Calculated properties

Crystal; Symmetry; Case; observed; Theory; Remark; Result
a-GeTeSe (atomic ratio Ge:Te:Se = 26:50:24); -; -; -; r²SCAN+rVV10; "a learned potential made the glass; its conductivities tend to be high"; "Cahill-Pohl minimum thermal conductivity at 300 K 0.24 W/(m K); Cahill-Pohl minimum thermal conductivity at high temperature 0.24 W/(m K); longitudinal speed of sound 2.16 km/s; transverse speed of sound 1.17 km/s"
NiRh₅Al₄; P4/mmm; -; -; r2SCAN meta-GGA; -; "magnetisation 0.16 T; spin polarisation at Fermi level -48 %"
α-quartz SiO₂; P3₂21; Mg-on-Si substitution next to a Sn-on-Si substitution (MgSi–SnSi); -; HSE06 hybrid DFT; the host may rearrange around Mg_Si–Sn_Si(0); net spin moment (charge 0) 0 μB
Pb₂NbO₂(SeO₃)₂Cl; P2₁; interstitial H atom (Hᵢ); -; HSE06 hybrid DFT; -; "transition level above valence band (+1/-1) 3.01 eV; transition level below conduction band (+1/-1) 0.58 eV"
Zn(0001) deposited on Sr-terminated SrHfO₃(101); -; -; -; r²SCAN+rVV10; -; spacing 2.66 Å
MgScRhPt; F-43m; neutral Sc on the Rh site (ScRh), 32-atom cell; -; DFT (PBEsol); -; density of states within about 0.4 eV of the Fermi level 0.429 states/eV per atom
FeNi4Pt3; Immm; -; -; r2SCAN meta-GGA; -; bulk modulus 227 GPa
LuAu₄; I4/m; -; -; PET-OMat-S (machine-learned potential); -; formation energy -0.6 eV/atom
HfZr₂Ni₃PdAs₄; Pm; -; -; r2SCAN meta-GGA; -; "electrons per atom (filled shells, Pd 4d) 9.1; band centre from the Fermi level (filled shells, Pd 4d) -4.02 eV; electrons per atom (filled shells, As 4s) 1.5; band centre from the Fermi level (filled shells, As 4s) -12.24 eV; electrons per atom (filled shells, As 4p) 3.8; band centre from the Fermi level (filled shells, As 4p) -4.39 eV"
MgMnRh₂; P4/mmm; -; -; r2SCAN meta-GGA; -; "elastic constant (C11) 215 GPa; elastic constant (C12) 120 GPa; elastic constant (C13) 112 GPa; elastic constant (C33) 212 GPa; elastic constant (C44) 99.2 GPa; elastic constant (C66) 100 GPa"
ZnInAlSe4; I-4; electrons; -; r²SCAN + SOC; -; "highest power factor over relaxation time (with a coefficient of at least 100 microvolt per K, 300 K) 1.8 ×10¹⁰ W/(m K² s); highest power factor over relaxation time (with a coefficient of at least 100 microvolt per K, 600 K) 5.0 ×10¹⁰ W/(m K² s); highest power factor over relaxation time (with a coefficient of at least 100 microvolt per K, 900 K) 15 ×10¹⁰ W/(m K² s)"
Cu2CdSnTeSe3; Cm; -; -; r2SCAN meta-GGA; -; "shear modulus 21 GPa; Young's modulus 57 GPa"
LiVPd2; P4/mmm; -; -; PET-OMAD-S (machine-learned potential); -; lowest optical phonon at the zone centre (negative if imaginary) 112.5 cm⁻¹
SrY₂GeN₄; Cmcm; -; -; r²SCAN + SOC; -; "undoped Seebeck coefficient (a, 900 K) -456 μV/K; undoped Seebeck coefficient (b, 900 K) -656 μV/K; undoped Seebeck coefficient (c, 900 K) -512 μV/K"
MnGeS₃; P2₁/c; -; -; r²SCAN+rVV10; -; "bulk over shear modulus 1.71; longitudinal sound speed 3.40 km/s; transverse sound speed 1.95 km/s; mean sound speed 2.16 km/s; Debye temperature 224 K; minimum lattice thermal conductivity 0.49 W/(m K)"
α-PbO2-type GeO2; Pbcn; -3% biaxial strain in the (010) plane; unstrained GeO2 (P42/mnm): volume = 9.26 Å³/atom (diffraction); HSE06 hybrid DFT; -; volume 9 Å³/atom
SrSnSe2; R-3m; -; -; r2SCAN meta-GGA; -; lowest optical phonon at the zone centre (negative if imaginary) 38.13 cm⁻¹
CuGaSe₂(110) [I-42d]/AlAs(110) [F-43m] heterojunction; -; -; -; r²SCAN+rVV10 with dielectric-dependent hybrid r²SCAN band edges; -; valence offset (film less substrate) 0.39 eV
CuCoV4O12; P1; -; -; r²SCAN+U; -; "mean phonon frequency (Cu) 179 cm-1; mean phonon frequency (Co) 192 cm-1; mean phonon frequency (V) 401 cm-1; mean phonon frequency (O) 427 cm-1"
RbCr3O8; C2/m; -; -; HSE06 hybrid DFT; -; "electronic permittivity 3.54; refractive index 1.88; birefringence 0.237; reflectance below the gap 0.094; electronic polarisability 20.5 Å³ per formula unit"
Li₃PaNp₃S₈; R-3m; -; -; r²SCAN shifted to the HSE06 gap; -; "refractive index at long wavelengths 2.54; electronic permittivity 6.45; refractive index at 589 nm 3.08; birefringence at long wavelengths 0.408; birefringence at 589 nm 1.286; onset of direct absorption at 1 per μm 1.65 eV"
AgAlₓGa₁₋ₓSe₂ (x = 0.5); I-42d; randomly mixed alloy; -; r2SCAN meta-GGA; -; "mixing energy 0.8 meV/atom; interaction parameter 0.013 eV per shared site; density 5.27 g/cm³; volume above Vegard's law 0.0 %"
FeNbO₃; R-3; -; -; DFT (PBEsol); -; net magnetic moment 0.6 μB/atom
Sc₂Ti₂CSb₂; I4/mmm; -; -; r2SCAN meta-GGA; -; "mean Bader charge (Sc) 1.51 e; mean Bader charge (Ti) 1.33 e; mean Bader charge (C) -2.17 e; mean Bader charge (Sb) -1.75 e"
CsRbAuP; P21/m; -; -; AK13; -; calculated band gap 1.7 eV
BaSrPtZn; R3m; -; -; HSE12+SOC; -; calculated band gap 0.0 eV
B₅N₄Sb; I-4m2; -; -; GFN1-xTB (tight binding); -; density of states within about 0.2 eV of the Fermi level 0.120 states/eV per atom
SrNiCuAl5; Imm2; -; -; r2SCAN meta-GGA; metallic, and in good metals electrons carry most of the heat; "bulk over shear modulus 1.31; longitudinal sound speed 6.44 km/s; transverse sound speed 3.96 km/s; mean sound speed 4.37 km/s; Debye temperature 500 K; minimum lattice thermal conductivity 1.2 W/(m K)"
Cr₃GeN; Cmcm; -; -; r2SCAN meta-GGA; -; "mean Bader charge (Cr) 0.90 e; mean Bader charge (Ge) -1.04 e; mean Bader charge (N) -1.65 e"
MnCr₄Te₈; R-3m; -; -; r²SCAN+rVV10; -; "field gradient Vzz (Mn) 0.51 ×10²¹ V/m²; field gradient's asymmetry (Mn) 0.00; quadrupole coupling size (Mn) 4.11 MHz; highest NQR line (Mn) 1.23 MHz"
Ni₂Ge; P6₃/mmc; neutral vacant Ni site (VNi), site 2c at 1/3 2/3 0.25, Ni-rich; -; r2SCAN meta-GGA; Another defect let the crystal relax to a form that is 8 meV per atom lower, so the crystal may be unstable, though in a metal so small a gain may come from the sampling of k-points; "unrelaxed formation energy 0.43 eV; change of net moment 0.0 μB"
Ba₂ZnSn; P2₁/m; -; -; r2SCAN meta-GGA; -; "shear modulus 14.0 GPa; Young's modulus 35.1 GPa; Poisson ratio 0.26; density 4.97 g/cm³; hydrostatic bulk modulus 23.8 GPa; universal anisotropy index 0.57"